First-principles data

Crystal	Space group	Case	Method	Remark	Result	expt.
4H-SiC	P63mc	Mg on Si's site next to Si on C's site	HSE06	Mg_Si–Si_C(+4) may not be converged; shallow levels aren't counted	max. stable charge state 4 e	-
ScAgP2Se6	P-31c, no. 163	Cl-on-Se substitution	r2SCAN+rVV10 with HSE06 band edges	-	zero-phonon transition energy for electron capture by the q = 0 defect 1.35 eV; reorganization energy for electron capture by the q = 0 defect 0.33 eV; average phonon energy for electron capture in charge state 0 32 meV; classical nonradiative multiphonon (NMP) barrier for electron capture in charge state 0 0.79 eV; PL peak position for radiative electron capture by the 0 charge state 1.02 eV; spectral width of the emission at room temperature (e⁻ capture, initial q = 0) 0.33 eV	-
Li3BS3	Pnma, no. 62	Ce-on-Li substitution, site 8d at 0.17 0.51 0.6	r2SCAN with HSE06 band edges	-	number of unpaired spins in charge state +2 1; number of unpaired spins in charge state +1 2; number of unpaired spins in charge state 0 3	-
CaZn13	Fm-3c	-	r²SCAN	-	elastic shear modulus 53.1 GPa; tensile modulus 132 GPa; transverse contraction ratio 0.25; calculated density 6.80 g/cm³; bulk modulus B 87.2 GPa; universal anisotropy index (5G_V/G_R + K_V/K_R − 6) 0.27	-
Y2Mg2O5	P63/mmc, no. 194	-	MACE-MPA-0 (machine-learned potential)	-	E_form -3.12 eV per atom	-
Ca2H3Br	P-3m1, no. 164	-0.8% uniaxial strain along [0001]	LDA	-	computed energy gap 1.16 eV	-
Rh5MnB2	Immm, no. 71	-	r²SCAN	-	Mn-3d N(E_F) per eV per Mn atom 0.24; Rh-4d N(E_F) per eV per Rh atom 0.92; B-2p N(E_F) per eV per B atom 0.11	-
BiO2	I4/m, no. 87	-	r²SCAN	-	average atomic basin volume of bismuth from Bader analysis 16.7 Å³; average atomic basin volume of oxygen from Bader analysis 16.5 Å³	-
MnAgO2	C2/m, no. 12	-2% biaxial strain in the (100) plane	HISS	not the ground state	computed energy gap 2.83 eV	unstrained MnAgO2 (C2/m): band gap = 1.43 eV (powder, indirect optical transition)
LaPd9Zn3	C2/m	-	r²SCAN	-	N(E_F) 0.35 per eV per atom	-
Zn2Ge2P2SbAs	P1	+2.4% biaxial strain in the (001) plane, other dimensions held	PBEsol	-	softest optical mode frequency at q = 0 (negative if unstable) 71.77 cm⁻¹	-
CoFeB	Ima2, no. 46	-	r²SCAN	-	computed energy gap 0.00 eV	-